DFT results

IrRuS4 (P21/c) was studied in r²SCAN, where its cell volume per atom equals 15 Å3/atom.
Within r²SCAN, Na2As (I4/mcm) is found to have a cell volume per atom of 26 Å3/atom.
Within HSE06, AgGaTe2O8 (C2/m) (remark: doubtful: it relaxed to a cell whose proportions differ from the given one's by over 8%) is found to have a cell volume per atom of 16 Å3/atom.
CmAsO4 (I41/a) was studied in r²SCAN, where its cell volume per atom equals 13 Å3/atom.
Within r²SCAN, Na3BN2 (P21/c) is found to have a cell volume per atom of 14 Å3/atom. In the lab, Na3BN2 (P21/c) shows a volume of 13.87 Å³/atom (diffraction).
Within r²SCAN, Ga2Ag2Mg (R-3m) is found to have a cell volume per atom of 18 Å3/atom.
TaSi2C3 (P3m1) ([0001] axis strained uniaxially by +1%) was studied in MACE-MPA-0 (machine-learned potential), where its cell volume per atom equals 12 Å3/atom.
Within r2SCAN+rVV10, Mg2Fr2S3 (C2/m) is found to have a cell volume per atom of 30 Å3/atom.
Ti2CuSn (P4/mmm) was studied in r²SCAN, where its cell volume per atom equals 17 Å3/atom.
ordered Mg0.8Cd0.2S (I-4m2) was studied in LDA, where its cell volume per atom equals 23 Å3/atom.
T′-CuNd2O4 (I4/mmm) was studied in optB86b-vdW, where its cell volume per atom equals 14 Å3/atom. In experiments on it, the volume is 13.45 Å³/atom (20 K, diffraction).
Within AM05, ZnRbKSe2 (Ima2) is found to have a cell volume per atom of 31 Å3/atom.
Within r²SCAN, beta-Mg2P2O7 is found to have a cell volume per atom of 11 Å3/atom. As measured, Mg2P2O7 (C2/m) has a volume of 10.69 Å³/atom (diffraction).
RuCu3Al4 (P4/mmm) was studied in r²SCAN, where its cell volume per atom equals 13 Å3/atom.
Zn7Hf (Fm-3m) was studied in PET-OMat-S (machine-learned potential), where its cell volume per atom equals 16 Å3/atom.
Hf4SnSe8Te2 (P3m1) was studied in rev-vdW-DF2, where its cell volume per atom equals 26 Å3/atom.